First-principles data

| crystal | symmetry | system | method | result | experiment |
|---|---|---|---|---|---|
| CoLuGeH2 | #187 | - | PBEsol, harmonic | ω_upper/ω_lower for the first phonon band gap (PBEsol, 1 if none) 1.08; PBEsol zero-point energy 92.0 meV per atom; S_vib (298 K, PBEsol) 116.5 J/(mol K); vibrational heat capacity at 298 K from PBEsol harmonic phonon calculations 87.0 J/(mol K) | - |
| Hg2Ca | #139 | - | r2SCAN, harmonic, at constant volume | molar heat capacity at constant volume at 298 K (harmonic, r²SCAN) 73.5 J/(mol K) | - |
| ZrCoBi | F-43m | - | PET-OMAD-S (machine-learned potential) | lowest q = 0 optical phonon frequency ν_opt (minus sign if imaginary) 178.3 1/cm; mean linear expansion coefficient α at 300 K 8.004 10⁻⁶/K; mode-averaged Grüneisen parameter at T = 300 K 1.477; Cp (300 K) 71.49 J/(mol K); S at 298.15 K 101.31 J/(mol K) | - |
| TaP (tantalum monophosphide) | #109 | at 4 GPa | GGA-PBEsol | lowest q = 0 optical phonon frequency ν_opt (minus sign if imaginary) 146.9 1/cm; mean linear expansion coefficient α at 300 K 4.628 10⁻⁶/K; mode-averaged Grüneisen parameter at T = 300 K 1.391; Cp (300 K) 42.96 J/(mol K); S at 298.15 K 47.00 J/(mol K) | - |
| Bi2Mg2Ca | #164 | - | GGA-PBEsol | S at 298.15 K 201.35 J/(mol K) | - |
| CsCl-type NiBe | - | - | GGA-PBEsol | mean linear expansion coefficient α at 300 K 10.01 10⁻⁶/K; mode-averaged Grüneisen parameter at T = 300 K 1.563; Cp (300 K) 39.96 J/(mol K); S at 298.15 K 36.54 J/(mol K) | - |
| Li | Fm-3m | - | GGA-PBE | mean linear expansion coefficient α at 300 K 38.98 10⁻⁶/K; Cp (300 K) 23.59 J/(mol K); S at 298.15 K 26.51 J/(mol K) | Li (Im-3m): linear thermal expansion coefficient = 46 10⁻⁶/K (293 K, recommended value); Li (Na type (bcc), Im-3m): standard entropy = 29.1 J/(mol K) (298 K); Li (phase not stated): heat capacity = 24.8 J/(mol K) (298.15 K, 99.95% Li, previously cooled to 85 K, repeat run) |
| ordered Hf0.25Ti0.75C | #221 | - | PET-OMAD-S (machine-learned potential) | mean linear expansion coefficient α at 300 K 6.969 10⁻⁶/K; mode-averaged Grüneisen parameter at T = 300 K 1.610; Cp (300 K) 36.74 J/(mol K); S at 298.15 K 30.84 J/(mol K) | - |
| matlockite (PbFCl) | - | - | PET-OMAD-S (machine-learned potential) | lowest q = 0 optical phonon frequency ν_opt (minus sign if imaginary) 45.31 1/cm; mean linear expansion coefficient α at 300 K 31.68 10⁻⁶/K; in-plane (⊥ c) coefficient of linear thermal expansion at 300 K 33.50 10⁻⁶/K; linear expansion coefficient α∥c at 300 K 28.04 10⁻⁶/K; mode-averaged Grüneisen parameter at T = 300 K 2.554; Cp (300 K) 76.86 J/(mol K) | - |
| NiIrRu2 | #187 | - | GGA-PBEsol | S at 298.15 K 122.24 J/(mol K) | - |
| hcp scandium (Sc) | #194 | at 6 GPa | GGA-PBEsol | lowest q = 0 optical phonon frequency ν_opt (minus sign if imaginary) 143.9 1/cm; mean linear expansion coefficient α at 300 K 5.426 10⁻⁶/K; mode-averaged Grüneisen parameter at T = 300 K 0.658; Cp (300 K) 24.68 J/(mol K); S at 298.15 K 32.30 J/(mol K) | Sc (P63/mmc) at ambient pressure: Grüneisen parameter = 1.17; Sc (hexagonal, P63/mmc) at ambient pressure: heat capacity = 25.5 J/(mol K) (273 K); Sc (α, P63/mmc) at ambient pressure: standard entropy = 8.28 cal/(mol K) (298 K); Sc (α, close-packed hexagonal, P63/mmc) at ambient pressure: linear thermal expansion coefficient = 10.2 10⁻⁶/K (polycrystal, 297 K) |
| Rh6LiB4 | #187 | - | a learned potential, harmonic, on a structure that the potential relaxed and DFT didn't | edge ratio ν_high/ν_low of the lowest-lying vibrational band gap predicted by an ML potential (1 for a gapless spectrum) 1; vibrational zero-point energy calculated with a machine learning force field 51.8 meV per atom; MLIP vibrational entropy S_vib at 298 K 253 J/(mol K) | - |
| ThP2 | #11 | - | r2SCAN+rVV10, harmonic | upper edge divided by lower edge of the lowest-frequency gap in the r2SCAN phonon spectrum (set to 1 without a gap) 1; DFT-r2SCAN zero point energy 35.8 meV per atom; vib. entropy (298 K, r2SCAN) 92.4 J/(mol K) | - |
| PtRe | #51 | - | GGA-PBEsol | lowest q = 0 optical phonon frequency ν_opt (minus sign if imaginary) 78.67 1/cm; mean linear expansion coefficient α at 300 K 6.444 10⁻⁶/K; mode-averaged Grüneisen parameter at T = 300 K 2.474; Cp (300 K) 49.82 J/(mol K); S at 298.15 K 73.18 J/(mol K) | - |
| NaCl (common salt) | - | - | GGA-PBEsol | mean linear expansion coefficient α at 300 K 37.38 10⁻⁶/K; mode-averaged Grüneisen parameter at T = 300 K 1.643; Cp (300 K) 50.42 J/(mol K); S at 298.15 K 71.50 J/(mol K) | linear thermal expansion coefficient = 40 10⁻⁶/K (300 K), Grüneisen parameter = 1.64 (rock-salt, thermodynamic, from thermal expansion, compressibility and specific heat), heat capacity = 50.51 J/(mol K) (298 K), standard entropy = 72.38 J/(mol K) (298 K) |
| rock-salt strontium monoxide (SrO) | #225 | - | GGA-PBE | mean linear expansion coefficient α at 300 K 14.28 10⁻⁶/K; mode-averaged Grüneisen parameter at T = 300 K 1.700; Cp (300 K) 46.24 J/(mol K); S at 298.15 K 56.88 J/(mol K) | linear thermal expansion coefficient = 13.7 10⁻⁶/K, Grüneisen parameter = 1.733 (rock salt, 296 K, thermodynamic, from expansion, bulk modulus and heat capacity), heat capacity = 45.14 J/(mol K) (rock salt, 298 K), standard entropy = 54.4 J/(mol K) (298.15 K, evaluated compilation) |
| TaHfCN | #123 | - | PET-OMAD-S (machine-learned potential) | lowest q = 0 optical phonon frequency ν_opt (minus sign if imaginary) 131.5 1/cm; mean linear expansion coefficient α at 300 K 6.172 10⁻⁶/K; in-plane (⊥ c) coefficient of linear thermal expansion at 300 K 6.876 10⁻⁶/K; linear expansion coefficient α∥c at 300 K 4.763 10⁻⁶/K; mode-averaged Grüneisen parameter at T = 300 K 1.786; Cp (300 K) 76.68 J/(mol K) | - |
| Ca3Sb2 | P-3m1 | - | GGA-PBEsol | lowest q = 0 optical phonon frequency ν_opt (minus sign if imaginary) 80.55 1/cm; mean linear expansion coefficient α at 300 K 19.17 10⁻⁶/K; mode-averaged Grüneisen parameter at T = 300 K 1.563; Cp (300 K) 123.55 J/(mol K); S at 298.15 K 199.55 J/(mol K) | Ca3Sb2 (phase not stated): standard entropy = 157.4 J/(mol K) (298 K) |
| ordered In0.5Sc0.5N | #160 | - | GGA-PBEsol | lowest q = 0 optical phonon frequency ν_opt (minus sign if imaginary) 106.2 1/cm; mean electronic dielectric constant ε∞ 7.082; mean linear expansion coefficient α at 300 K 3.561 10⁻⁶/K; mode-averaged Grüneisen parameter at T = 300 K 0.703; Cp (300 K) 38.36 J/(mol K); S at 298.15 K 39.24 J/(mol K) | - |
| defect chalcopyrite HgGa2Te4 | I-4 | - | GGA-PBEsol | lowest q = 0 optical phonon frequency ν_opt (minus sign if imaginary) 42.23 1/cm; mean linear expansion coefficient α at 300 K 9.238 10⁻⁶/K; mode-averaged Grüneisen parameter at T = 300 K 0.666; Cp (300 K) 170.10 J/(mol K); S at 298.15 K 317.73 J/(mol K) | - |
| Hf2MgB6 | R-3m | - | PET-OMAD-S (machine-learned potential) | mean linear expansion coefficient α at 300 K 6.698 10⁻⁶/K; mode-averaged Grüneisen parameter at T = 300 K 1.461; Cp (300 K) 148.86 J/(mol K); S at 298.15 K 123.75 J/(mol K) | - |
| AuBaHS | #160 | element: Ba | a learned potential, harmonic, on a structure that the potential relaxed and DFT didn't | edge ratio ν_high/ν_low of the lowest-lying vibrational band gap predicted by an ML potential (1 for a gapless spectrum) 1.43; vibrational zero-point energy calculated with a machine learning force field 71.0 meV per atom; MLIP vibrational entropy S_vib at 298 K 145.2 J/(mol K); centroid of the Ba partial VDOS from a machine-learned force field (MLFF) 79 1/cm | - |
| Ni3B (trinickel boride) | #62 | - | r2SCAN, harmonic, at constant volume | molar heat capacity at constant volume at 298 K (harmonic, r²SCAN) 83.2 J/(mol K) | heat capacity = 89.6 J/(mol K) (298 K) |
| antifluorite dimagnesium plumbide (Mg2Pb) | - | - | PET-OMAD-S (machine-learned potential) | mean linear expansion coefficient α at 300 K 25.83 10⁻⁶/K; mode-averaged Grüneisen parameter at T = 300 K 2.041; Cp (300 K) 74.85 J/(mol K); S at 298.15 K 114.75 J/(mol K) | linear thermal expansion coefficient = 21.5 10⁻⁶/K (298 K), heat capacity = 72.43 J/(mol K) (300 K), standard entropy = 28.5 cal/(mol K) (298 K) |
| cadmium thiogallate (CdGa2S4) | - | - | PET-OMAD-S (machine-learned potential) | lowest q = 0 optical phonon frequency ν_opt (minus sign if imaginary) 81.34 1/cm; mean linear expansion coefficient α at 300 K 7.329 10⁻⁶/K; mode-averaged Grüneisen parameter at T = 300 K 0.527; Cp (300 K) 158.06 J/(mol K); S at 298.15 K 215.11 J/(mol K) | heat capacity = 162 J/(mol K) (300 K), standard entropy = 226.1 J/(mol K) (298 K, heat capacity integration) |
| BeK4P2 | #166 | - | PET-OMAD-S (machine-learned potential) | S at 298.15 K 268.17 J/(mol K) | - |
| NaCl-type potassium iodide (KI) | - | - | GGA-PBEsol | mean linear expansion coefficient α at 300 K 40.82 10⁻⁶/K; mode-averaged Grüneisen parameter at T = 300 K 1.577; Cp (300 K) 52.12 J/(mol K); S at 298.15 K 106.76 J/(mol K) | linear thermal expansion coefficient = 42.6 10⁻⁶/K (313 K), Grüneisen parameter = 1.47 (NaCl structure, high-temperature limit), heat capacity = 55.1 J/(mol K) (298 K), standard entropy = 106.32 J/(mol K) (298.15 K) |
| ordered Sr0.5Ca0.5S | #123 | - | PET-OMAD-S (machine-learned potential) | mean linear expansion coefficient α at 300 K 14.03 10⁻⁶/K; mode-averaged Grüneisen parameter at T = 300 K 1.489; Cp (300 K) 47.76 J/(mol K); S at 298.15 K 63.82 J/(mol K) | - |
| LiYTe2 | R-3m | - | PET-OMAD-S (machine-learned potential) | S at 298.15 K 161.72 J/(mol K) | - |
| AlNiZr | #189 | - | PET-OMAD, quasi-harmonic to first order, at constant pressure (on a structure that the potential relaxed and DFT didn't) | Cp at 300 K (MLIP) 70.5 J/(mol K) | - |
| CsCl-type TlMg | - | - | GGA-PBEsol | mean linear expansion coefficient α at 300 K 28.45 10⁻⁶/K; mode-averaged Grüneisen parameter at T = 300 K 1.965; Cp (300 K) 51.68 J/(mol K); S at 298.15 K 97.08 J/(mol K) | - |
| omega-titanium (Ti) | - | - | GGA-PBEsol | lowest q = 0 optical phonon frequency ν_opt (minus sign if imaginary) 137.6 1/cm; mean linear expansion coefficient α at 300 K 8.452 10⁻⁶/K; in-plane (⊥ c) coefficient of linear thermal expansion at 300 K 10.70 10⁻⁶/K; linear expansion coefficient α∥c at 300 K 3.962 10⁻⁶/K; mode-averaged Grüneisen parameter at T = 300 K 1.249; Cp (300 K) 24.16 J/(mol K) | linear thermal expansion coefficient = 8.36 10⁻⁶/K (polycrystal, 300 K, X-ray diffraction), linear thermal expansion coefficient = 8.44 10⁻⁶/K (polycrystal, in the basal plane, 300 K, X-ray diffraction), linear thermal expansion coefficient = 8.25 10⁻⁶/K (polycrystal, along c, 300 K, X-ray diffraction); Ti (P63/mmc): Grüneisen parameter = 1.15 (295 K, from tabulated expansion); Ti (α, P63/mmc): heat capacity = 25.02 J/(mol K) (298 K) |